DFT results

SnPtO4 (space group I41md) | AM05 | calculated minimum vertical band gap 0.738 eV
AgCl$_{5}$Li$_{4}$ (space group R3m), same cell size and shape as Li$_{4}$AgBr$_{5}$ | HSE06 | calculated minimum vertical band gap 4.112 eV
ordered In$_{0.4}$Al$_{0.6}$P$_{0.8}$Sb$_{0.2}$ (space group Cm) | r2SCAN-L | calculated minimum vertical band gap 1.550 eV
MgAl2O4 (space group Cmcm), +2.4% biaxial strain in the (001) plane | PBEsol | calculated minimum vertical band gap 4.676 eV
BaBi$_{2}$O$_{6}$(010) slab (space group Fddd), thickness t = 4.0 Å | HSE06 | calculated minimum vertical band gap 3.018 eV [lab value: bulk BaBi2O6 (P-31m): optical gap = 1.93 eV (diffuse reflectance)]
AsNO (space group I2$_{1}$2$_{1}$2$_{1}$), same cell size and shape as PNO | HSE06 | calculated minimum vertical band gap 5.105 eV | reciprocal of the direction-averaged inverse hole effective mass 1.713 m₀ | modulus of rigidity (Hill average) 27.76 GPa | aggregate Young's modulus Y (VRH) 74.55 GPa | Poisson's ratio ν$_{H}$ in the Hill approximation 0.343 | isotropic aggregate V$_{P}$ 5.027 km s⁻¹
AlScTe$_{3}$ (space group Cmc2$_{1}$) | GW (G₀W₀@HSE06) | calculated minimum vertical band gap 1.870 eV
Al$_{2}$GaN$_{3}$ (space group I4/mmm), (001)-plane biaxial strain: +1.6%, cell clamped out of plane | LDA | calculated minimum vertical band gap 3.013 eV [lab value: Al2GaN3 (alloy, P63mc): band gap = 4.87 eV (film, optical transmittance and reflectance)]